r²SCAN predicts that ordered NaMg0.5Cd0.5F3 (P21/c, No. 14) has a Na-site Vzz of -0.81 ×10²¹ V/m², an EFG asymmetry parameter η at the Na site of 0.63, a Na quadrupolar coupling magnitude of 2.02 MHz, a highest Na NQR frequency of 1.08 MHz, a Mg-site Vzz of 0.32 ×10²¹ V/m² and an EFG asymmetry parameter η at the Mg site of 0.85.

r²SCAN predicts that CaIrGa4 (Cmcm, No. 63) has a Ca-site Vzz of 2.19 ×10²¹ V/m², an EFG asymmetry parameter η at the Ca site of 0.14, a Ca quadrupolar coupling magnitude of 2.16 MHz and a highest Ca NQR frequency of 0.463 MHz.

r²SCAN gives Y2Co2Ru (C2/c, No. 15) a Ru-site Vzz of -3.31 ×10²¹ V/m², an EFG asymmetry parameter η at the Ru site of 0.57, a Ru quadrupolar coupling magnitude of 36.8 MHz and a highest Ru NQR frequency of 10.5 MHz.

r²SCAN predicts that La2YRh4Sb3 (P-4m2) has a La-site Vzz of 6.42 ×10²¹ V/m², an EFG asymmetry parameter η at the La site of 0.01, a La quadrupolar coupling magnitude of 32.0 MHz, a highest La NQR frequency of 6.85 MHz, an Y-site Vzz of 9.89 ×10²¹ V/m² and an EFG asymmetry parameter η at the Y site of 0.00.

r2SCAN+U+rVV10 gives SrMnInBr5 (C2/c) a Sr-site Vzz of -4.35 ×10²¹ V/m², an EFG asymmetry parameter η at the Sr site of 0.11, a Sr quadrupolar coupling magnitude of 32.0 MHz, a highest Sr NQR frequency of 5.34 MHz, a Mn-site Vzz of -1.51 ×10²¹ V/m² and an EFG asymmetry parameter η at the Mn site of 0.65.

r²SCAN predicts that FeOTe (Cmmm, No. 65) has a Te-site Vzz of -50.1 ×10²¹ V/m² and an EFG asymmetry parameter η at the Te site of 0.43.

r2SCAN+rVV10 gives BaMgBi3 (Pbcm, No. 57) a Ba-site Vzz of 2.36 ×10²¹ V/m², an EFG asymmetry parameter η at the Ba site of 0.13, a Ba quadrupolar coupling magnitude of 13.4 MHz, a highest Ba NQR frequency of 6.74 MHz, a Mg-site Vzz of 1.62 ×10²¹ V/m² and an EFG asymmetry parameter η at the Mg site of 0.09.

r²SCAN predicts that RaMgF4 (Cmc21, No. 36) has a Ra-site Vzz of 15.8 ×10²¹ V/m², an EFG asymmetry parameter η at the Ra site of 0.03, a Mg-site Vzz of 1.86 ×10²¹ V/m², an EFG asymmetry parameter η at the Mg site of 0.28, a Mg quadrupolar coupling magnitude of 8.95 MHz and a highest Mg NQR frequency of 2.65 MHz.

r²SCAN predicts that YPd9Zn2 (P4/mmm, No. 123) has an Y-site Vzz of -1.12 ×10²¹ V/m², an EFG asymmetry parameter η at the Y site of 0.00, a Zn-site Vzz of -0.32 ×10²¹ V/m², an EFG asymmetry parameter η at the Zn site of 0.00, a Zn quadrupolar coupling magnitude of 0.944 MHz and a highest Zn NQR frequency of 0.283 MHz.

r²SCAN gives YSc2HfRh4 (R-3m, No. 166) an Y-site Vzz of 0.62 ×10²¹ V/m², an EFG asymmetry parameter η at the Y site of 0.00, a Sc-site Vzz of 0.23 ×10²¹ V/m², an EFG asymmetry parameter η at the Sc site of 0.00, a Sc quadrupolar coupling magnitude of 1.21 MHz and a highest Sc NQR frequency of 0.260 MHz.

r²SCAN predicts that EuY2TaO7 (Cmcm, No. 63) has an Y-site Vzz of -8.74 ×10²¹ V/m², an EFG asymmetry parameter η at the Y site of 0.90, a Ta-site Vzz of 31.5 ×10²¹ V/m², an EFG asymmetry parameter η at the Ta site of 0.31, a Ta quadrupolar coupling magnitude of 2413 MHz and a highest Ta NQR frequency of 512 MHz.

r²SCAN predicts that Y3Ni2Sn7 (Cmmm, No. 65) has a Ni-site Vzz of 0.64 ×10²¹ V/m², an EFG asymmetry parameter η at the Ni site of 0.46, a Ni quadrupolar coupling magnitude of 2.52 MHz and a highest Ni NQR frequency of 1.30 MHz.

r2SCAN+rVV10 predicts that Sr2Y4Sb3N2 (I4/mmm) has a N-site Vzz of 1.30 ×10²¹ V/m², an EFG asymmetry parameter η at the N site of 0.00, a N quadrupolar coupling magnitude of 0.643 MHz and a highest N NQR frequency of 0.482 MHz.

r2SCAN+rVV10 gives BaGa2Te2S2 (Cccm, No. 66) a Ba-site Vzz of -5.51 ×10²¹ V/m², an EFG asymmetry parameter η at the Ba site of 0.80, a Ba quadrupolar coupling magnitude of 31.5 MHz, a highest Ba NQR frequency of 17.4 MHz, a Ga-site Vzz of -2.51 ×10²¹ V/m² and an EFG asymmetry parameter η at the Ga site of 0.73.

r2SCAN+rVV10 gives CsGdMnTe3 (Cmcm, No. 63) a Cs-site Vzz of 3.31 ×10²¹ V/m², an EFG asymmetry parameter η at the Cs site of 0.37, a Cs quadrupolar coupling magnitude of 0.275 MHz, a highest Cs NQR frequency of 0.058 MHz, a Gd-site Vzz of 4.85 ×10²¹ V/m² and an EFG asymmetry parameter η at the Gd site of 0.06.

r2SCAN+rVV10 predicts that (NH4)4P2O7 (C2/c, No. 15) has a P-site Vzz of 6.17 ×10²¹ V/m² and an EFG asymmetry parameter η at the P site of 0.03.

r²SCAN predicts that Ca4N2ClF (R-3m) has a N-site Vzz of 1.33 ×10²¹ V/m², an EFG asymmetry parameter η at the N site of 0.00, a N quadrupolar coupling magnitude of 0.656 MHz, a highest N NQR frequency of 0.492 MHz, a Cl-site Vzz of 3.27 ×10²¹ V/m² and an EFG asymmetry parameter η at the Cl site of 0.00.

r²SCAN gives Y2ScCu6 (P6/mmm, No. 191) an Y-site Vzz of -2.16 ×10²¹ V/m², an EFG asymmetry parameter η at the Y site of 0.00, a Sc-site Vzz of -2.01 ×10²¹ V/m², an EFG asymmetry parameter η at the Sc site of 0.00, a Sc quadrupolar coupling magnitude of 10.7 MHz and a highest Sc NQR frequency of 2.29 MHz.

r2SCAN+U+rVV10 gives VMoO5 (Cm, No. 8) a V-site Vzz of -4.05 ×10²¹ V/m², an EFG asymmetry parameter η at the V site of 0.24, a V quadrupolar coupling magnitude of 5.09 MHz, a highest V NQR frequency of 1.08 MHz, a Mo-site Vzz of 15.4 ×10²¹ V/m² and an EFG asymmetry parameter η at the Mo site of 0.35.

r²SCAN predicts that SrLaO2Br (Cmcm, No. 63) has a Br-site Vzz of -4.57 ×10²¹ V/m², an EFG asymmetry parameter η at the Br site of 0.04, a Br quadrupolar coupling magnitude of 34.1 MHz and a highest Br NQR frequency of 17.0 MHz.

r²SCAN predicts that TaPd4Au3 (C2/m, No. 12) has a Ta-site Vzz of 3.02 ×10²¹ V/m², a Ta quadrupolar coupling magnitude of 231 MHz and a highest Ta NQR frequency of 48.9 MHz.

r²SCAN predicts that In (Fddd) has an In-site Vzz of -1.36 ×10²¹ V/m², an EFG asymmetry parameter η at the In site of 0.35, an In quadrupolar coupling magnitude of 25.3 MHz and a highest In NQR frequency of 4.18 MHz. In the lab, In (I4/mmm) shows a quadrupole coupling of 45.24 MHz (for In, for ¹¹⁵In, at 4.2 K, by nuclear quadrupole resonance, on a polycrystal).

r²SCAN predicts that alpha-KYW2O8 has a W-site Vzz of 30.4 ×10²¹ V/m² and an EFG asymmetry parameter η at the W site of 0.81.

r2SCAN+U predicts that MgNiRhO4 (Imma, No. 74) has a Mg-site Vzz of -0.04 ×10²¹ V/m², a Ni-site Vzz of 1.50 ×10²¹ V/m², an EFG asymmetry parameter η at the Ni site of 0.53, a Ni quadrupolar coupling magnitude of 5.86 MHz, a highest Ni NQR frequency of 3.06 MHz and a Rh-site Vzz of -7.53 ×10²¹ V/m².